Computed values

| compound | symmetry | case | method | remark | result | lab value |
|---|---|---|---|---|---|---|
| SnBa₄Sb (110) surface | No. 107 | - | r2SCAN | - | surface ionisation energy 1.91 eV | - |
| PtP₂O₆ (001) surface | No. 53 | terminated by half a layer of O over 2 O and PtP₂, from the bulk band edges | r2SCAN | - | surface ionisation energy 7.83 eV | - |
| Cr₂MnAg₂Se₆ (001) surface | No. 12 | terminated by half a layer of Ag over 3 Se, from the bulk band edges | HSE06 | - | surface ionisation energy 4.07 eV | - |
| C₁₂H₁₂CdI₂N₆ (111̄) surface | No. 2 | terminated by 2 H over 2 H and C₂I, from the bulk band edges | r2SCAN+rVV10 | - | surface ionisation energy 5.90 eV | - |
| ZrGe₂O₆ (101̄1) surface | No. 162 | - | r2SCAN+rVV10 | - | surface ionisation energy 7.40 eV | - |
| Ag2Zr(SeO3)2F2 | Cmce | (131) surface, ending in F over SeO2, from the bulk band edges | r2SCAN | - | surface ionisation energy 6.21 eV | - |
| LuBiO3 | Pnma | (100) surface, ending in 2 O over BiO, 2 Lu, BiO, 2 O, 2 O and BiO, from the bulk band edges | HSE06 | - | surface ionisation energy 6.42 eV | - |
| quadruple perovskite Mn₄Cu₃CaO₁₂ (110) surface | - | terminated by 2 O over O, from the bulk band edges | r2SCAN | - | surface ionisation energy 6.03 eV | - |
| BaSeO3 | P21/m | (10-1) surface, ending in Se over 2 O, from the bulk band edges | r2SCAN | - | surface ionisation energy 6.04 eV | - |
| GaNa₂KO₃ (110) surface | No. 62 | - | r2SCAN | - | surface ionisation energy 4.12 eV | - |
| stannite-type SnZnAg₂S₄ (110) surface | - | terminated by half a layer of Ag₂S₂ over ZnSnS₂, from the bulk band edges | r2SCAN | - | surface ionisation energy 6.15 eV | - |
| Cs₃Cl₂Br (112̄0) surface | No. 164 | film 9.9 angstroms in thickness | HSE06@PBE | - | surface ionisation energy 6.12 eV | - |
| CaSr₂SbN (100) surface | No. 123 | terminated by half a layer of SrCaN over SrSb, from the bulk band edges | HSE06 | - | surface ionisation energy 2.26 eV | - |
| weberite-type InMgAg₂F₇ (110) surface | - | terminated by half a layer of F over F and 2 F, from the bulk band edges | HSE06 | - | surface ionisation energy 7.98 eV | - |
| Pb₃SeTe₂ (100) surface | No. 59 | film 8.9 angstroms in thickness | PBEsol | - | surface ionisation energy 4.70 eV | - |
| CsC₂N₅ (001) surface | No. 15 | film 9.0 angstroms in thickness | r2SCAN+SOC | - | surface ionisation energy 6.83 eV | - |
| Sb₂S₆O₂₁ (001) surface | No. 2 | terminated by O over O and S, from the bulk band edges | HSE06 | - | surface ionisation energy 9.90 eV | - |
| post-perovskite Fe2O3 | Cmcm | (011) surface | r2SCAN+U | - | surface ionisation energy 6.82 eV | Fe2O3 (hematite (alpha, corundum type), R-3c): surface ionisation energy = 6.6 eV (film, photoelectron spectroscopy) |
| ZrF4 | P21/c | (010) surface, ending in 2 F over ZrF, from the bulk band edges | HSE06 | - | surface ionisation energy 12.48 eV | - |
| Mo₂WSe₆ | - | neutral Mo antisite on the Se site (next to 2 Mo and 1 W) in a sheet, supercell of 27 atoms | PBEsol | doubtful | ionisation energy 4.14 eV | - |
| SrNi₂As₂O₈ (0001) surface | No. 148 | terminated by half a layer of Sr over O, from the bulk band edges | r2SCAN+U | - | surface ionisation energy 5.78 eV | - |
| Ta₂BaK₂O₇ (001) surface | No. 139 | - | r2SCAN | - | surface ionisation energy 4.24 eV | - |
| Nb₇TaLi₈O₂₄ (101̄0) surface | No. 146 | terminated by 4 O over Li₄Nb₄O₄, from the bulk band edges | r2SCAN | - | surface ionisation energy 8.32 eV | - |
| W₂CuBiO₈ (101) surface | No. 2 | terminated by O over O and O, from the bulk band edges | r2SCAN | - | surface ionisation energy 5.54 eV | - |
| thiospinel Rh₂CoS₄ (100) surface | - | - | r2SCAN+rVV10 | - | surface ionisation energy 5.39 eV | - |
| ZrPbO₄ (001) surface | No. 88 | - | r2SCAN+rVV10 | - | surface ionisation energy 7.50 eV | - |
| YSiTe₃ | No. 162 | two-dimensional crystal, number of layers: 1 | r2SCAN+rVV10 | - | surface ionisation energy 5.95 eV | - |
| In₅AuTe₈ (100) surface | No. 5 | terminated by InTe₂ over Te, from the bulk band edges | r2SCAN+rVV10 | - | surface ionisation energy 4.69 eV | - |
| Bi₂CaO₆ (0001) surface | No. 162 | terminated by half a layer of Ca over 3 O, from the bulk band edges | r2SCAN | - | surface ionisation energy 6.39 eV | - |
| WO3 | Pbcn | (101) surface, ending in 0.5 W (out of WO) over W0.5O (out of WO), 2 O, 2 O, WO, WO and 2 O, from the bulk band edges | r2SCAN | - | surface ionisation energy 8.54 eV | - |
| MnMg₄Te₄Se (210) surface | No. 82 | terminated by Mg over Mg₂MnTe₄Se, from the bulk band edges | HSE06 | - | surface ionisation energy 6.30 eV | - |
| SnGa₂S (110) surface | No. 122 | - | r2SCAN | - | surface ionisation energy 4.79 eV | - |